First-principles data

We ran r2SCAN on monoclinic C₁₂H₃₀I₄N₂ in #12 (3 GPa) and found that its min. optical phonon freq. at Γ (imag. as negative) is 22.07 cm⁻¹, its mean high-frequency relative permittivity is 3.748 and its static refractive index n(0) averaged over directions is 1.936. We ran PET-OMat-S (machine-learned potential) on TiMo2Ru in F-43m (at 9 GPa) and found that its min. optical phonon freq. at Γ (imag. as negative) is 198.1 cm⁻¹. We ran PBEsol on tetragonal NiMgO₂ in #141 (+2% equibiaxial strain in (001)) (remark: not the ground state) and found that its min. optical phonon freq. at Γ (imag. as negative) is 178.9 cm⁻¹. When CaZnOSe in P63mc (on the lattice of CaZnOS) is calculated with SevenNet-0+D3(BJ) (machine-learned potential), the min. optical phonon freq. at Γ (imag. as negative) is 58.34 cm⁻¹. We ran PBEsol on baddeleyite-type TiO2 in P21/c (+1.5% biaxial strain in the (001) plane) and found that its min. optical phonon freq. at Γ (imag. as negative) is 139.3 cm⁻¹. When BN in F-43m (+2.25% shear strain between [110] and [001]) is calculated with PBEsol, the min. optical phonon freq. at Γ (imag. as negative) is 1016 cm⁻¹, the κ_l,avg (300 K) is 837.4 W/m·K and the average κ_L at 300 K (isotopically pure) is 1767 W/m·K. Experiment gives unstrained BN (cubic, F-43m) a thermal conductivity of 6 W/(cm K) (polycrystal). We ran r2SCAN on Y5ScN6 in C2/m and found that its min. optical phonon freq. at Γ (imag. as negative) is 119.1 cm⁻¹, its κ_l,avg (300 K) is 8.387 W/m·K and its average κ_L at 300 K (isotopically pure) is 8.388 W/m·K. We ran MACE-MPA-0 (machine-learned potential) on hexagonal FeSe in #194 and found that its min. optical phonon freq. at Γ (imag. as negative) is -32.14 cm⁻¹. We ran r2SCAN on Ga2Al2P3Sb in R3m (+4.5% shear strain between [0001] and [1-100]) and found that its min. optical phonon freq. at Γ (imag. as negative) is 50.34 cm⁻¹. When rock salt ScSe (+1.5% equibiaxial strain in (110)) is calculated with HSE06, the min. optical phonon freq. at Γ (imag. as negative) is 222.7 cm⁻¹. When trigonal RuHfI₆ in #162 (+0.75% equibiaxial strain in (0001)) is calculated with LDA, the min. optical phonon freq. at Γ (imag. as negative) is -54.77 cm⁻¹. When monoclinic PtSnS₂Se₂ in #12 is calculated with rVV10, the min. optical phonon freq. at Γ (imag. as negative) is 78.35 cm⁻¹. When rhombohedral ZnSrO₂ in #166 is calculated with r2SCAN, the min. optical phonon freq. at Γ (imag. as negative) is 118.4 cm⁻¹, the mean high-frequency relative permittivity is 3.189, the static refractive index n(0) averaged over directions is 1.786 and the signed birefringence (n_ε − n_ω) is 0.142. When tetragonal GaMg₂CsSe₄ in #121 is calculated with r2SCAN, the min. optical phonon freq. at Γ (imag. as negative) is 48.01 cm⁻¹, the mean high-frequency relative permittivity is 4.932 and the static refractive index n(0) averaged over directions is 2.221. When 3R-WS2 in R3m (+2.4% uniaxial strain along [1-100]) is calculated with rev-vdW-DF2, the min. optical phonon freq. at Γ (imag. as negative) is 286.0 cm⁻¹, the κ_l,avg (300 K) is 109.1 W/m·K, the lattice contribution to the thermal conductivity normal to the c axis at 300 K is 162.1 W/m·K and the average κ_L at 300 K (isotopically pure) is 144.2 W/m·K. In experiments on unstrained WS2 (P63/mmc), the thermal conductivity is 53 W/(m K) (bilayer) and the thermal conductivity is 124 W/(m K) (in the basal plane, 295 K). When orthorhombic Sc₂MgO₄ in #63 is calculated with rigid-ion Morse (force field), the min. optical phonon freq. at Γ (imag. as negative) is -25.68 cm⁻¹. We ran rVV10 on monoclinic ordered As₂Se₁.₅Te₁.₅ in #8 (-2% equibiaxial strain in (100)) and found that its min. optical phonon freq. at Γ (imag. as negative) is 35.19 cm⁻¹. When monoclinic Ti₄PAsBiSb in #10 (-1.5% equibiaxial strain in (001)) is calculated with r2SCAN, the min. optical phonon freq. at Γ (imag. as negative) is 70.36 cm⁻¹. When tetragonal GaZn₂Ti₃ in #123 (+1.5% equibiaxial strain in (001)) is calculated with HISS, the min. optical phonon freq. at Γ (imag. as negative) is 104.0 cm⁻¹. When LiSr4B3N6 in Im-3m is calculated with LDA, the min. optical phonon freq. at Γ (imag. as negative) is 73.29 cm⁻¹, the mean high-frequency relative permittivity is 4.343, the static refractive index n(0) averaged over directions is 2.084 and the signed birefringence (n_ε − n_ω) is 0.000. We ran r2SCAN on cubic AgPd₃ in #221 (-2.25% biaxial strain parallel to (001), zero out-of-plane strain) and found that its min. optical phonon freq. at Γ (imag. as negative) is 149.6 cm⁻¹. We ran HSE06 on rhombohedral SnMgAg₂Cl₆ in #146 and found that its min. optical phonon freq. at Γ (imag. as negative) is 21.31 cm⁻¹. We ran r2SCAN on monoclinic V₂CaO₆ in #12 (under uniaxial strain of -1% in the [001] direction) and found that its min. optical phonon freq. at Γ (imag. as negative) is 114.8 cm⁻¹, its mean high-frequency relative permittivity is 3.746 and its static refractive index n(0) averaged over directions is 1.935. We ran AM05 on tetragonal SbSO in #139 (under uniaxial strain of -1% in the [110] direction) and found that its min. optical phonon freq. at Γ (imag. as negative) is 44.55 cm⁻¹.